Computed values

| Crystal | Space group | Case | Functional | Result | experiment |
|---|---|---|---|---|---|
| Cu2Ni2O5 | P21212 | - | the learned potential PET-OMATPES, at its own relaxed structure and not DFT's | volume after relaxation with a machine learning potential 9.61 Å3/atom; formation energy from a machine learning potential at its own optimized geometries -0.879 eV per atom; formation energy with respect to competing phases, with relaxations and energies from the same ML interatomic potential 66 meV per atom | - |
| HfNbMn4Al2 | P4/mmm | double counting: fixed, bands: r2scan, kelvin: 600 | r2SCAN+DMFT at 600 K with a fixed double counting, paramagnetic | gap in the paramagnetic DMFT spectral function 0.0 eV; largest dynamically screened local magnetic moment along a single axis in the paramagnetic phase (DMFT) 1.41 μ_B; max. local √⟨m_z²⟩ (DMFT) 2.35 μ_B | - |
| CsPaGeO5 | C2/c | - | r2SCAN | cell volume per atom 17.6 Å3/atom | - |
| wurtzite indium phosphide | P6_3mc | +1.5% strain along [1-100], no Poisson relaxation | B3PW91 | calculated lowest direct bandgap 1.522 eV | InP (P63mc): band gap = 1.42 eV (nanostructure, 300 K, photoluminescence) |
| Ti8Fe6IrPt | I4/mmm | (110)-plane biaxial strain: -3%, cell clamped out of plane | r2SCAN | average nearest-neighbor distance ⟨dNN⟩ 2.506 angstrom; shortest Fe–X distance (X in the first shell) 2.475 angstrom; first-shell Fe bond distance (max.) 2.521 angstrom | - |
| AlCrIrO6 | P4_2nm | - | r2SCAN+U | n(O 2p) per atom summed over filled states 4.9; centre of gravity of the occupied O 2p states with respect to the top of the valence band -3.97 eV | - |
| PrRh3B2 | P6/mmm | - | r2SCAN | resistivity ρa at T = 300 K 85 uOhm cm; resistivity ρc at T = 300 K 17 uOhm cm | - |
| Ba2RhPt | R3m | - | r2SCAN+rVV10 | geometric thickness of one layer (without vdW radii) 4.02 angstrom; layer strain upon isolation from the bulk 0.2 %; interlayer spacing in the crystal 8.44 angstrom; shortest interlayer contact distance d_min 5.10 angstrom | - |
| BaCF | C2/m | under biaxial strain of -1.2% in the (001) plane | BEEF-vdW | calculated bandgap energy 3.49 eV | - |
| Sr4Ta4O13(O2) | Cm | - | r2SCAN+rVV10 | ρ 7.07 g/cm3; energy above the lowest-energy combination of other phases 46 meV per atom; energy of cohesion 6.83 eV per atom | - |
| Cu | Fm-3m | +2% uniaxial strain along [001] | r2SCAN | ρ(300 K) 1.7 uOhm cm | unstrained Cu (fcc, Fm-3m): resistivity = 1.67 μΩ cm (293 K) |
| Fr2RbAsCl6 | Fm-3m | - | r2SCAN+rVV10 | energy above the ground-state hull 39 meV per atom; ρ 4.02 g/cm3; formation energy with SOC -1.748 eV per atom | - |